DFT results

| Formula | Symmetry | System | Theory | Remark | Result | lab value |
|---|---|---|---|---|---|---|
| Ta3Ir5 | Amm2 | P = 3 GPa | PET-MAD-S 1.6 (machine-learned potential) | - | lowest optical phonon at the zone centre (negative if imaginary) 74.94 cm⁻¹ | - |
| Hf2Ir2Co2InAl | P-4m2 | - | DFT-PBEsol | - | density of states within about 0.2 eV of the Fermi level 0.390 states/eV per atom; spin polarisation near the Fermi level 50.54 %; largest spin moment on one atom 0.924 μB; magnetocrystalline anisotropy (positive for an easy axis) -0.037 meV/atom; magnetocrystalline anisotropy per volume (positive for an easy axis) -0.390 MJ/m³; orbital moment of the most magnetic element 0.026 μB | - |
| Te33.33O66.67 glass | - | Ni atom occupying a Te site (Ni_Te), arithmetic mean over sites | DFT-HSE06 | this method failed its lab check; a learned potential made the glass; the carrier often lies away from the defect | transition level above valence band (+1/0) 0.68 eV; transition level below conduction band (+1/0) 3.25 eV; transition level above valence band (0/-1) 2.33 eV; transition level below conduction band (0/-1) 1.60 eV; transition level above valence band (-2/-3) 3.24 eV; transition level below conduction band (-2/-3) 0.68 eV | - |
| Y4Ga2O9 | Pbcn | - | DFT-HSE06 | - | theoretical least direct gap 5.22 eV; theoretical band gap with spin-orbit coupling 5.22 eV | - |
| CdHg2SeTe2 | I-4m2 | Sb atom occupying a Te lattice site (Sb_Te), 1 in every 10 substituted | HISS | doubtful | net spin moment of the cell 0.250 μB; largest spin moment on one atom 0.052 μB | - |
| ordered Mg0.75Zn0.25Pd | I4/mmm | - | DFT-r2SCAN | - | resistivity rise at 300 K 0.36 % per K; resistivity at 77 K 0.71 μΩ cm; resistivity of 8nm wire along best of three axes at 300 K 11 μΩ cm; current weighted mean free path at 300 K 34 nm; Drude lifetime at 300 K 27 fs; electronic thermal conductivity by Wiedemann Franz at 300 K 190 W/(m K) | - |
| cubic calcium fluoride | - | - | optB88-vdW | - | volume 13.5 Å³/atom | volume = 13.59 Å³/atom (diffraction) |
| film of WSi2 on F-terminated diamond (111) | - | - | r2SCAN with HSE06 band edges | this method failed its lab check | electron barrier 0.95 eV; hole barrier 4.35 eV | - |